Calculated properties

## YCdZn [P-62m]
r2SCAN meta-GGA results
unscreened plasma energy of free electrons: 3.68 eV
least unscreened plasma energy over polarisations: 2.56 eV
lowest plasmon: 12.14 eV
plasmonic quality −ε1/ε2 at 633 nm: 0.01
sunlight absorbed by an opaque piece: 42 %
daylight through a 10 nm film: 22 %

## TiGe₂O₆ [P3̄1m], on the lattice of TiSn2O6
DFT-LDA results
lowest optical phonon at the zone centre (negative if imaginary): -240.6 cm⁻¹
mean electronic relative permittivity: 7.006
long-wavelength refractive index (mean over directions): 2.647
birefringence (extraordinary less ordinary index): 0.065

## trigonal Cs₃Bi₂Br₉, +1.5% biaxial strain in the (0001) plane
r2SCAN meta-GGA results
remark: without LO-TO splitting
highest zone-center phonon frequency: 188 cm⁻¹
experimental value: unstrained Cs3Bi2Br9 (trigonal (I), P-3m1): highest zone-centre phonon 192 cm⁻¹ (powder, 300 K, Raman)

## La₅Sn₃O (lanthanum tin oxide) [P6₃/mcm]
r2SCAN meta-GGA results
resistivity times mean free path along worst axis: 53.8 ×10⁻¹⁶ Ω m²

## PdCrTe₄ (palladium chromium telluride) [C2/m]
r²SCAN+rVV10 results
log moment slope with log volume: 0.50
hydrostatic bulk modulus: 40.2 GPa

## Dy-Pd-In compound Dy₅Pd₂In₄ [Pbam]
r2SCAN meta-GGA results
elastic constant (C44): 42.2 GPa
elastic constant (C55): 51.2 GPa
elastic constant (C66): 40.7 GPa

## Ta₅B₂P [Fmmm], neutral Ta vacancy (4-fold site), 32-atom cell, from the pure elements
r2SCAN meta-GGA results
formation energy: 3.0 eV

## Cs₂RbNpBr₆ (cesium rubidium neptunium bromide) [P2₁/c]
r²SCAN+rVV10 results
magnetisation: 0.11 T

## Cu2InAlSe2S2 [C2]
r2SCAN meta-GGA results
electrons per atom (filled shells, Cu 3d): 9.8
band centre from the valence band top (filled shells, Cu 3d): -1.59 eV
electrons per atom (filled shells, In 5s): 1.0
band centre from the valence band top (filled shells, In 5s): -6.87 eV
electrons per atom (filled shells, In 5p): 1.5
electrons per atom (filled shells, Al 3p): 1.6

## orthorhombic Ir₂Si(010)/monoclinic TaON(100) junction
r²SCAN+rVV10 results
shortest distance across: 1.75 Å
interface dipole: 0.12 eV

## EuCrO₃ (europium chromium oxide), film with its surfaces parallel to the (001) planes, about 8 Å thick
HSE06 hybrid DFT results
remark: not the ground state
largest spin moment on one atom: 6.101 μB

## Sr₄Mn₃O₈Cl₂ [I4/mmm], at 300 K
r²SCAN+U+rVV10 results
cubic forces at classical thermal displacements percent of harmonic: 16
four phonon percent of heat carrying phonons scattering: 9
tunnelling percent of conductivity: 9